With r²SCAN+rVV10, we obtain for CsCl-type LiTl(110) deposited on orthorhombic Sb2S3(100) (remark: this method failed a lab check: work of separation) a work of separation of 0.60 J m-2. With r2SCAN, we obtain for PrMgNi4 in F-43m a formation energy from the elements of -0.24 eV atom⁻¹. With GFN1-xTB (tight binding), we obtain for wurtzite BeSe a volume per atom of 17.0 Å³/atom. Calculations on GdAg12Cd11Ga12AsTe35 in Cm with r²SCAN+rVV10 yield a volume per atom of 31.6 Å³/atom. Measurements on Ni (Fm-3m) find an ordered moment of 0.62 μB (for Ni, neutron scattering). Calculations on Ni in Fm-3m with r²SCAN+D4 yield a local spin moment on Ni of 0.81 μ_B. Calculations on the Ti-Pt-Al compound TiPt2Al5 in I4/mmm with EAM (force field) (remark: doubtful: it relaxed to a cell whose proportions differ from the given one's by over 8%) yield a volume per atom of 15.9 Å³/atom. With r²SCAN+SOC, we obtain for the Ti-Nb-Ga-Al compound TiNbGaAl in Pmmm (under biaxial strain of +2% in the (100) plane, other dimensions fixed) a density of electronic states g(E) within roughly 0.2 eV on either side of the Fermi level of 0.541 states/eV per atom, a mean Fermi speed of 4.954 10⁵ m/s, a strain energy of 11.63 meV atom⁻¹ and a mean in-plane stress σ∥ (positive = tensile) of 5.488 GPa. Calculations on the Co-Ir compound CoIr3 in Pmm2 with r2SCAN yield a net magnetic moment μ of 0.75 μB/atom. With r²SCAN+rVV10, we obtain for tetragonal Fe2B(001) deposited on cubic SrO(100) a shortest interatomic distance across the interface of 1.49 Å and a potential step due to the interface dipole of 4.77 eV. With r²SCAN+rVV10, we obtain for C16H24Cu3N2O22 in P-1 a convex hull distance ΔE_hull of 226 meV atom⁻¹, an E_coh of 4.62 eV atom⁻¹ and a crystal density of 2.18 g/cc. With r²SCAN+U, we obtain for the potassium manganese oxide KMn2O4 in P-1 an effective hole mass along a direction 11 degrees from the crystallographic b axis of 1.2 mₑ and a hole eff. mass (12° from bc-plane normal) of 2.8 mₑ. With HSE06 on a learned potential's paths, we obtain for vacancy-mediated Cu self-diffusion in chalcopyrite CuGaSe2 (ion charge: 1, path: the easiest) a migration energy of 0.94 eV.